Simulation summary

r²SCAN + SOC predicts that p-type transport in filled skutterudite Ru₄ThP₁₂ (remark: The undoped crystal's own electrons and holes change the coefficient by 10 μV/K or more up to 10¹⁸ per cm³ at 300 K, up to 10¹⁹ at 600 K and up to 10²⁰ at 900 K, and the second set's often at heavier doping and lower temperature too. Those values hang on the gap, and on giving electrons and holes the same relaxation time. r2SCAN usually makes a gap too narrow. HSE06 gives these bands a gap of 0.37 eV) has a peak thermoelectric power factor per relaxation time at 900 K for a thermopower magnitude of 100 μV/K or more of 8.2 ×10¹⁰ W/(m K² s).
r²SCAN+rVV10 predicts that Cs₂NaTaSe₄ (cesium sodium tantalum selenide) (Fddd, #70) has a size of the Na NMR quadrupolar coupling CQ of 2.77 MHz, a maximum sodium nuclear quadrupole resonance (NQR) frequency of 1.39 MHz, an EFG Vzz (Ta) of -2.95 ×10²¹ V/m², a quadrupole asymmetry parameter for tantalum of 0.62, a size of the Ta NMR quadrupolar coupling CQ of 226 MHz and a maximum tantalum nuclear quadrupole resonance (NQR) frequency of 46.6 MHz.
r²SCAN with HSE06 band edges predicts that zirconium on the praseodymium site (Zr_Pr) in Pr₂(HPO₃)₃·H₂O (P2₁/c, #14) (site 4e at 0.09 0.21 0.46, in equilibrium with the phases into which the crystal would decompose) has a formation energy for EF in the middle of the band gap of 1.12 eV.
HSE06 gives Co₂InBr₈ (cobalt indium bromide) (C2/m, #12) a maximum absolute site-projected moment within Co spheres of 2.63 μ_B and a maximum absolute site-projected moment within Br spheres of 0.21 μ_B.
r2SCAN predicts that NbFeAs (niobium iron arsenide) (F4̄3m, #216) has a formation energy of -0.4 eV atom⁻¹.
r²SCAN + SOC gives conduction electrons in Sr₆Se₅S (C2/m, #12) a Seebeck coefficient at 300 K and a carrier concentration of 1e+18 cm⁻³ of -492 uV/K, a Seebeck coefficient at 300 K and a carrier concentration of 1e+19 cm⁻³ of -296 uV/K, a Seebeck coefficient at 300 K and a carrier concentration of 1e+20 cm⁻³ of -122 uV/K and a Seebeck coefficient at 300 K and a carrier concentration of 1e+21 cm⁻³ of -28 uV/K.
LDA predicts that In₃GaAs₂PSb (Cm, #8) has a volume of 27 Å³/atom.
r2SCAN predicts that YSc₂Ru₃ intermetallic (P4/mmm, #123) has a real dielectric function ε1(633 nm) of 3.4 and an imaginary permittivity ε″ at 633 nm of 9.8.
r2SCAN gives MgS2 (Pa-3) (+1% biaxial strain in the (001) plane) (remark: without LO-TO splitting) a highest optical phonon frequency at Γ of 497 cm^-1.
HSE06 gives LaScO₃ (lanthanum scandium oxide) (I4/mcm, #140) a calculated min. direct gap of 4.69 eV and a calculated electronic band gap Eg with SOC included of 4.68 eV. Measurements on LaScO3 (Pnma) find a band gap of 6.0 eV (onset of optical conductivity).
HSE06 + SOC gives the interface of GaN with InₓAl₁₋ₓN (x = 0.125), pseudomorphic on AlN(0001) a ΔEc (In₀.₁₂₅Al₀.₈₇₅N relative to GaN) of 0.595 eV, a calculated band gap of GaN of 3.325 eV and a calculated band gap of In₀.₁₂₅Al₀.₈₇₅N of 4.462 eV.
r2SCAN gives NbON (P1) a C45 of 2.5 GPa, a C46 of -2.2 GPa and a C56 of 1.8 GPa.
HSE06 gives CsK₅F₆ (cesium potassium fluoride) (C2/m, #12) a calculated bandgap of 7.9 eV.
PBEsol predicts that Sr2FeMoSe6 (Fm-3m) has a volume of 24 Å³/atom.
r2SCAN gives Au₅Li intermetallic (P4/mmm, #123) a frequency of the lowest Γ-point optical mode (negative values denote imaginary frequencies) of 33.03 cm^-1.
r²SCAN+rVV10 gives InTe (indium telluride) (P6̄m2, #187) an rms atomic displacement of indium per Cartesian direction at 0 K of 0.046 angstrom and an rms atomic displacement of tellurium per Cartesian direction at 0 K of 0.044 angstrom.